First-principles data

- half-Heusler MgCuSb (space group F-43m, No. 216): GGA-PBE enthalpy of formation -0.3 eV/atom
- titanium oxybromide (space group Pmmn, No. 59): GGA-PBE volume 21 A^3/atom; vs observed: volume = 18.77 Å³/atom (diffraction)
- NaPd (space group P63/mmc): r²SCAN volume 24 A^3/atom
- Mo<sub>3</sub>Ag (space group Pm-3m, No. 221): MACE-MPA-0 (machine-learned potential) lowest optical-branch frequency at the BZ center (negative for an imaginary mode) 116.6 cm-1
- CsTlPb<sub>2</sub>F<sub>6</sub> (space group R3, No. 146): r2SCAN+rVV10 mass per unit volume 7.06 g/cc, energy above the convex hull of competing phases 28 meV per atom, cohesive energy 3.97 eV/atom
- NaNbS<sub>2</sub> (space group R3m, No. 160): HSE computed lowest direct bandgap 1.80 eV
- thallium manganese fluoride (space group Pm-3m, No. 221): r2SCAN+U fit to orders, Monte Carlo Néel temperature from energy mapping 67 K; vs observed: Néel temperature = 76 K (cubic perovskite, magnetostriction temperature dependence)
- Pb2ScNbO6 (space group Cm): HSE computed lowest direct bandgap 3.82 eV; vs observed: Pb2ScNbO6 (alloy, Pm-3m): band gap = 3.2 eV (optical absorption edge)